Simulation summary

We ran LDA on CuHg2AlSe4 (I-42m) and found that its volume is 24.1 Å³/atom.

We ran rVV10 on CS2 (R-3c) and found that its volume is 25.2 Å³/atom.

In the lab, In2O3 (R-3c) at ambient pressure shows a volume of 12.61 Å³/atom (diffraction). When In2O3 (indium sesquioxide) (C2/m, No. 12) (pressure: 10 GPa) is calculated with PET-OMat-S+D3(BJ) (machine-learned potential), the volume is 11.8 Å³/atom.

We ran r²SCAN on molybdenum tungsten nitride (MoW3N8) (P-6m2, No. 187) and found that its volume is 9.5 Å³/atom.